Experimental results

- KFeS2O8 (C2/m, Z = 2, diffraction): volume of the conventional unit cell (experimental) 329.3 Å³